PBEsol+DMFT predicts that La2Ir2ZnPd (C2/m, #12) has a γel of 5.070 mJ/(mol K²).

r²SCAN, harmonic predicts that Ni5Si3 (P63/mcm, #193) has a high-to-low edge ratio of the lowest-lying vibrational band gap at the r2SCAN level (1 if no gap opens) of 1.02, a vibrational zero-point energy at the r²SCAN level of 44.0 meV per atom and a r2SCAN vibrational entropy at 298 K of 214.4 J/(mol K).

DFT (r2SCAN) gives Sc2WC2 (C2/c) a distance to the convex hull of 0.0 meV per atom, an energy of cohesion of 6.82 eV/atom, a DOS(EF) of 0.39 per eV per atom, a band-structure Sommerfeld coefficient γ_band of 4.65 mJ/(mol K²), a mass density of 7.07 g/cm^3 and a SOC-corrected formation energy of -0.564 eV/atom.

PBEsol, harmonic predicts that Li5Sr2Mg2O2F9 (P4mm) has an ω_upper/ω_lower for the first phonon band gap (PBEsol, 1 if none) of 1, a ZPE (PBEsol) of 55.0 meV per atom, a phonon entropy at 298 K calculated with the PBEsol functional of 418 J/(mol K) and a PBEsol harmonic phonon heat capacity per unit volume at 298 K of 3.19 MJ/(m³·K).

PBEsol+DMFT predicts that NbCoNiAl (F-43m) has a γel of 17.684 mJ/(mol K²).

As measured, Sr2NiMoO6 (I4/m) has a standard entropy of 231.3 J/(mol K) (298.15 K, relaxation and adiabatic calorimetry). r²SCAN+U predicts that Sr2NiMoO6 (I4/m, #87) has a vib. entropy (50 K) of 17 J/(mol K), a vib. entropy (100 K) of 61 J/(mol K), a vib. entropy (200 K) of 151 J/(mol K), a vib. entropy (298 K) of 224 J/(mol K), a vib. entropy (600 K) of 377 J/(mol K) and a vib. entropy (1000 K) of 499 J/(mol K).

PBEsol, harmonic, at constant volume gives Sc3ZnO (Pm-3m) a PBEsol harmonic phonon heat capacity CV at 298 K of 109.0 J/(mol K).

DFT (r2SCAN) gives bulk PtSn a volume change relative to the constituent elements of -5.33 %, a formation enthalpy of -129.2 kJ/mol, an energy relative to competing phases of -24 kJ/mol, a Young's modulus E of 133 GPa, a bulk modulus of elasticity of 145 GPa and an elastic shear modulus of 49 GPa.

Measurements on MnB (Pnma) find a Sommerfeld coefficient of 5.48 mJ/(mol K²). PBEsol+DMFT gives MnB (Cmcm) a γel of 18.010 mJ/(mol K²).

DFT (r2SCAN) predicts that Zr2CoNi (P-1, #2) has a distance to the convex hull of 103 meV per atom, an energy of cohesion of 5.47 eV/atom, a DOS(EF) of 0.70 per eV per atom, a band-structure Sommerfeld coefficient γ_band of 6.56 mJ/(mol K²) and a mass density of 7.70 g/cm^3.

r²SCAN+rVV10, harmonic, at constant volume predicts that Sc2Ti5Ge2N10 (P-3m1, #164) has a harmonic heat capacity CV at 298 K (r2SCAN) of 336 J/(mol K).

DFT (r2SCAN) predicts that Sc2In3 (Fdd2, #43) has a distance to the convex hull of 50 meV per atom, an energy of cohesion of 3.50 eV/atom, a DOS(EF) of 0.68 per eV per atom, a band-structure Sommerfeld coefficient γ_band of 8.00 mJ/(mol K²) and a mass density of 6.29 g/cm^3.

r²SCAN+rVV10 gives a-HfO2-SiO2-ZrO2 (molar ratio 54:27:19) (remark: a learned potential made the glass) a vibrational entropy at 300 K of 2.24 k_B per atom and a ZPE of 77.3 meV per atom.

DFT (r2SCAN) predicts that TaNiRuPt (Pmmm) has a distance to the convex hull of 12 meV per atom, an energy of cohesion of 6.65 eV/atom, a DOS(EF) of 0.37 per eV per atom, a band-structure Sommerfeld coefficient γ_band of 3.48 mJ/(mol K²), a mass density of 15.8 g/cm^3 and a SOC-corrected formation energy of -0.509 eV/atom.

PBEsol+DMFT predicts that B2 RhAl (Pm-3m) (-2% biaxial strain in the (111) plane) has a γel of 1.122 mJ/(mol K²).

Experiment gives ThTe (Pm-3m) a density of 10.65 g/cm³ (CsCl type, X-ray density). r²SCAN+rVV10 predicts that B2 ThTe has a distance to the convex hull of 0.0 meV per atom, an energy of cohesion of 5.71 eV/atom, a DOS(EF) of 0.42 per eV per atom, a band-structure Sommerfeld coefficient γ_band of 2.00 mJ/(mol K²), a mass density of 10.5 g/cm^3 and a SOC-corrected formation energy of -1.268 eV/atom.

DFT (r2SCAN) predicts that ordered Zr0.5Ti0.5Sb (P21, #4) has a distance to the convex hull of 49 meV per atom, an energy of cohesion of 4.51 eV/atom, a DOS(EF) of 0.49 per eV per atom, a band-structure Sommerfeld coefficient γ_band of 2.32 mJ/(mol K²), a mass density of 7.45 g/cm^3 and a SOC-corrected formation energy of -0.642 eV/atom.

PBEsol+DMFT predicts that Mg2Ni3As (R-3m, #166) has a γel of 10.128 mJ/(mol K²).

DFT (r2SCAN) gives GaTi3VSe8 (R3m, #160) a distance to the convex hull of 0.0 meV per atom, an energy of cohesion of 4.39 eV/atom, a DOS(EF) of 0.19 per eV per atom, a band-structure Sommerfeld coefficient γ_band of 5.9 mJ/(mol K²) and a mass density of 5.23 g/cm^3.

PBEsol+DMFT predicts that Ru2CoNiAl4 (P4mm, #99) has a γel of 10.080 mJ/(mol K²).

r²SCAN+rVV10 gives K6MnSe4 (P63mc, #186) a vib. entropy (50 K) of 70 J/(mol K), a vib. entropy (100 K) of 191 J/(mol K), a vib. entropy (200 K) of 358 J/(mol K), a vib. entropy (298 K) of 462 J/(mol K), a vib. entropy (600 K) of 651 J/(mol K) and a vib. entropy (1000 K) of 791 J/(mol K).

DFT (r2SCAN) gives Zr3MnCo7Ir (R3m, #160) a distance to the convex hull of 52 meV per atom, an energy of cohesion of 5.35 eV/atom, a DOS(EF) of 0.81 per eV per atom, a band-structure Sommerfeld coefficient γ_band of 22.9 mJ/(mol K²), a mass density of 9.28 g/cm^3 and a SOC-corrected formation energy of -0.305 eV/atom.

DFT (r2SCAN) predicts that Mg5Ga2 (C2/c, #15) has a distance to the convex hull of 31 meV per atom, an energy of cohesion of 2.14 eV/atom, a DOS(EF) of 0.28 per eV per atom, a band-structure Sommerfeld coefficient γ_band of 4.69 mJ/(mol K²) and a mass density of 2.95 g/cm^3.

DFT (r2SCAN) gives W2Cr3B4 (P21/c, #14) a distance to the convex hull of 7 meV per atom, an energy of cohesion of 6.07 eV/atom, a DOS(EF) of 0.55 per eV per atom, a band-structure Sommerfeld coefficient γ_band of 11.70 mJ/(mol K²), a mass density of 11 g/cm^3 and a SOC-corrected formation energy of -0.378 eV/atom.